Computed values

Measurements on TaIrSn (F-43m) find a smallest direct gap of 2.4 eV (powder, diffuse reflectance). Within GW (G0W0 from PBEsol), TaIrSn intermetallic (F4̄3m) is found to have a calculated smallest direct gap of 2.131 eV.

Within r²SCANh, Ca₃AsBrCl₂ (P4/mmm) (on the lattice of Ca3PBrCl2) is found to have a calculated smallest direct gap of 2.572 eV.